Compound, Space group, System, Theory, Remark, Result, observed
ZnGa2SiAs4, "I-42m, no. 121", -, HSE06 with spin–orbit coupling, -, intrinsic electrical conductivity in the a direction divided by the relaxation time at 900 K 0.00035 ×10¹⁸ per Ω m s; c-axis electrical conductivity per relaxation time σ/τ of the undoped material at 900 K 0.00031 ×10¹⁸ per Ω m s, -
CsPrHgSe3, Cmcm, at 300 K, r2SCAN+rVV10, -, phonon thermal conductivity along the a axis 1.3 W m-1 K-1; b-direction phonon thermal conductivity k_ph 0.41 W m-1 K-1; phonon thermal conductivity parallel to c 0.91 W m-1 K-1, -
Y3AlTe, "C2/m, no. 12", -, r2SCAN+rVV10, -, Fermi-level density of states 0.47 per eV per atom, -
mullite-type PrMn2O5, -, -, r2SCAN+U, -, G 80.7 GPa; modulus of elasticity 209 GPa; transverse contraction ratio 0.29; density 5.81 g/cc; bulk modulus 161 GPa; A^U 0.35, density = 5.9 g/cm³ (X-ray)
KNbO3/PbHfO3 on KTaO3(001), -, -, a dielectric-dependent hybrid with spin–orbit coupling, this method failed a lab check: barrier for electrons, conduction band offset E_c(second layer) − E_c(first layer) 0.846 eV, -
BaAu3Al2, Cmcm, -, r2SCAN meta-GGA, -, elastic constant C44 39.8 GPa; elastic constant C55 27.2 GPa; elastic constant C66 33.9 GPa, -
Ca3Pt3Tl2Pb, Amm2, -, r2SCAN meta-GGA, -, E_form -0.76 eV atom⁻¹, -
Sc5As4S, "Immm, no. 71", -, r2SCAN meta-GGA, -, G 65.2 GPa; modulus of elasticity 159 GPa; transverse contraction ratio 0.22; density 4.63 g/cc; bulk modulus 94.0 GPa; A^U 0.32, -
bilayer with W0.25Mo0.75Te2 on top of MoS2, -, -, r2SCAN+rVV10, -, binding energy between the layers 17.6 meV Å⁻²; d_interlayer 3.64 Å; interface dipole (ID) -0.101 eV, -
CsK3AcBi3S8, "R-3m, no. 166", -, r2SCAN+rVV10, -, atomic volume 29.1 A^3/atom, -
magnesium germanium nitride, "R-3m, no. 166", +1.5% equibiaxial strain in (10-10), HSE06 hybrid DFT, -, calculated lowest direct bandgap 4.062 eV, "MgGeN2 (Pna21): band gap = 4.28 eV (film, optical transmittance)"
WRu2, "C2/m, no. 12", -, r2SCAN meta-GGA, -, interband imaginary permittivity ε″ at 3 eV 29; interband imaginary permittivity ε″ at 5 eV 15, -